Simulation summary

Q: What does r2SCAN+rVV10 give for C10H28N32O8 (P-1)?
A: The electron effective mass m* is 14.00 mₑ.

Task: estimate the r²SCAN result for monoclinic ScIn₂B₂N₅ (Cm, No. 8) (same cell size and shape as In₂AlB₂N₅).
Answer: electron effective mass m* 0.41 mₑ

Task: estimate the r2SCAN+U result for monoclinic In₂NiNa₃O₆ (C2/m, No. 12).
Answer: electron effective mass m* 7.80 mₑ

Task: estimate the r2SCAN+U+rVV10 result for monoclinic CoC₄O₄·6H₂O (P2₁/c, No. 14).
Answer: electron effective mass m* 3.80 mₑ

Task: estimate the r²SCAN result for orthorhombic CuErPbS₃ (Cmcm, No. 63).
Answer: electron effective mass m* 0.63 mₑ

Q: What does r²SCAN give for trigonal bismuth sulfide (Bi₂S₃) (P31c, No. 159)?
A: The electron effective mass m* is 0.25 mₑ.
Experiment gives Bi2S3 (Pnma) an electron mass of 0.76 m_e (polycrystal, 3.4e+19 carriers per cm³, 295 K).

Task: estimate the r2SCAN+U result for trigonal TiFe₂Ba₃O₉ (P-3m1, No. 164).
Answer: electron effective mass m* 5.60 mₑ

Task: estimate the GGA-PBEsol result for tetragonal silver gallium sulfide ((100) in-plane biaxial strain of +2.4%).
Answer: electron effective mass m* 0.13 mₑ